Simulation summary

When TcP2O7 (P21) is calculated with DFT (r2SCAN), the energy above the ground-state hull is 0.0 meV/atom, the cohesive energy is 5.43 eV per atom and the ρ_calc is 3.42 g cm⁻³.
When Mn5Si3-type Zr5Si3 is calculated with DFT (r2SCAN), the volume is 19.3 A^3/atom. Measurements on it find a volume of 18.71 Å³/atom (diffraction).
We ran DFT (r2SCAN) on HfCrSi (P4/nmm) and found that its magnitude of e²qQ/h at the Cr site is 2.98 MHz, its highest-frequency Cr NQR line is 1.49 MHz, its electric field gradient Vzz at Si is 0.26 ×10²¹ V/m² and its electric field gradient asymmetry η at the silicon nucleus is 0.00.
When Na2PuO3 (C2/c) is calculated with r2SCAN+U, the volume is 14.0 A^3/atom.